Calculated properties

Crystal & Space group & Case & observed & Theory & Remark & Result \\
\hline
YScCCl₂ & R3m, rhombohedral & - & - & r2SCAN+rVV10 & - & magnetic moment 0.00 μB per atom \\
cubic barium zirconate & - & +2% biaxial strain parallel to (111) & unstrained BaZrO3 (Pm-3m): band gap 4.97 eV (powder, 295 K, diffuse reflectance) & HSE06 & - & computed band gap Eg 4.35 eV \\
GeSi₂N₄ & Imma, orthorhombic & - & - & PBE & - & computed band gap Eg 1.85 eV \\
rubidium chlorate (RbClO₃) & R3m, rhombohedral & - & - & HSE06 & - & computed minimum direct energy gap 6.88 eV \\
KCuO & I4/mmm & - & - & PBE+D3(BJ) & doubtful: it includes the strain energy of another functional's geometry & formation energy per atom -0.96 eV per atom \\
LaPdP & P6₃/mmc, hexagonal & - & - & r2SCAN+rVV10 & - & density 7.32 g/cm3; formation energy with respect to competing phases -85 meV atom⁻¹; cohesive energy of the solid 5.52 eV per atom; Fermi-level density of states 0.16 per eV per atom \\
D022 NbPd3 & I4/mmm & - & - & WC & - & formation energy per atom -0.47 eV per atom \\
rocksalt calcium sulfide & Fm3̄m, cubic & P = 1 GPa & - & PBEsol & - & electron band mass 0.39 m_e \\
Ac₂MnFeO₆ & C2/m, monoclinic & - & - & r2SCAN+U & - & formation energy per atom -2.91 eV per atom \\
tetragonal strontium magnesium tungstate & - & - & - & PBE & - & total (electronic + ionic) dielectric constant 23.3 \\
VW₂AlC₂ & P6₃/mmc, hexagonal & - & - & r2SCAN & - & atomic volume 11.8 A^3/atom \\
C40 tantalum disilicide & P6₂22, hexagonal & - & - & r2SCAN & - & average DOS within approximately ±0.2 eV of the Fermi level 0.340 states/eV per atom \\
CaC₆ & Pm3̄m, cubic & - & CaC6 (R-3m): band gap 0 eV (a metal, no gap) & r2SCAN & - & computed band gap Eg 0.00 eV \\
MgTiH₄ & R3̄m, rhombohedral & - & - & r2SCAN & - & density 2.75 g/cm3; formation energy with respect to competing phases 32 meV atom⁻¹; cohesive energy of the solid 3.00 eV per atom \\
Zr₅BSb₃ & P6₃/mcm, hexagonal & - & - & r2SCAN+rVV10 & - & density 7.72 g/cm3; formation energy with respect to competing phases -15 meV atom⁻¹; cohesive energy of the solid 5.88 eV per atom; Fermi-level density of states 0.32 per eV per atom \\
Ti₂TaMo₂S₂ & I4/mmm, tetragonal & - & - & r2SCAN, for the best-conducting or the mean polarisation & above a zero of ε1 at 1.11 eV that is too damped to count & lowest plasmon energy (best-conducting or mean polarization) 22.69 eV \\